{"compound": "body-centered cubic niobium", "method": "GGA-PBE", "average DOS within approximately ±0.2 eV of the Fermi level [states/eV per atom]": 1.475, "average Fermi velocity [10⁵ m/s]": 5.728, "ħω_p (directional average) [eV]": 9.416, "(ρλ)_avg over directions [10⁻¹⁶ Ω m²]": 3.831, "lab value": "plasma energy = 7.91 eV (from infrared Drude fit, optical), product of resistivity and mean free path = 3.72 10⁻¹⁶ Ω m² (the material constant of Mayadas et al.)"}
{"compound": "Sc2Mg3Ru", "space_group": "P4/mmm, No. 123", "method": "anisotropic Eliashberg theory in PBEsol", "T_c (aniso. Eliashberg) [K]": 0.0}
{"compound": "MgZnO2", "space_group": "R-3m, No. 166", "system": "+4.5% (0001) biaxial strain", "method": "PET-MAD-S 1.6 (machine-learned potential)", "strain energy [meV atom⁻¹]": 40.86, "average of the two in-plane principal stresses (tension taken as positive) [GPa]": 14.38}
{"compound": "RbCdScSe3", "space_group": "Cmcm, No. 63", "method": "r2SCAN+rVV10", "remark": "without LO-TO splitting", "top zone-centre optical mode [cm-1]": 249}
{"compound": "TiWTaAl", "space_group": "F-43m", "method": "GGA-PBEsol", "lowest Γ-point phonon frequency excluding acoustic modes (imaginary reported as negative) [cm-1]": 136.3}
{"compound": "Na2NiTiO4", "space_group": "P2/c", "method": "r²SCAN", "formation energy [eV per atom]": -2.29}
{"compound": "Pb3WO6", "space_group": "R3, No. 146", "method": "HSE", "computed smallest direct gap [eV]": 3.22}
{"compound": "La2Co17", "space_group": "R-3m, No. 166", "method": "r²SCAN", "max. atomic moment [μB]": 1.97, "μ_0M_s [T]": 1.33, "magnitude of the spin polarization at the Fermi level [%]": 69, "E(lowest non-FM order) − E(FM) [meV per magnetic atom]": 91}
{"compound": "TaMoO2(PO4)2", "space_group": "P4/n, No. 85", "method": "r²SCAN", "formation energy [eV per atom]": -2.50}
{"compound": "K2HI", "space_group": "P4/mmm, No. 123", "method": "GGA-PBEsol", "computed bandgap energy [eV]": 2.87}
{"compound": "Mn3Ge", "space_group": "I4mm, No. 107", "method": "r²SCAN", "G-modulus [GPa]": 62}
{"compound": "AlB2-type vanadium diboride", "system": "pressurized to 15 GPa", "method": "GGA-PBE", "remark": "without LO-TO splitting", "top zone-centre optical mode [cm-1]": 978}
{"compound": "InAl2N3", "space_group": "P3m1, No. 156", "method": "LAK", "computed bandgap energy [eV]": 1.84}
{"compound": "LiCu3Zn2", "space_group": "P-3m1", "method": "GGA-PBEsol", "phonon contribution to the resistivity at room temperature along the best-conducting axis [μΩ·cm]": 5.57, "maximum-to-minimum directional resistivity ratio": 1.02, "phonon-limited electrical resistivity at 77 K from the Ziman formula [μΩ·cm]": 1.04, "phonon-limited temperature coefficient of resistivity α (300 K) [% per K]": 0.36, "Drude relaxation time at room temperature [fs]": 11.9, "Drude plasma frequency ω_p from PBEsol [eV]": 8.54}
{"compound": "SrCu2B2C", "space_group": "I4/mmm, No. 139", "method": "r²SCAN", "volumetric mass density [g cm⁻³]": 5.58, "cohesive energy E_c [eV per atom]": 5.01, "electronic density of states at the Fermi level N(E_F) [per eV per atom]": 0.23}
{"compound": "Cs3SnF5", "space_group": "Pc, No. 7", "method": "r2SCAN+rVV10", "volumetric mass density [g cm⁻³]": 4.72, "cohesive energy E_c [eV per atom]": 3.96}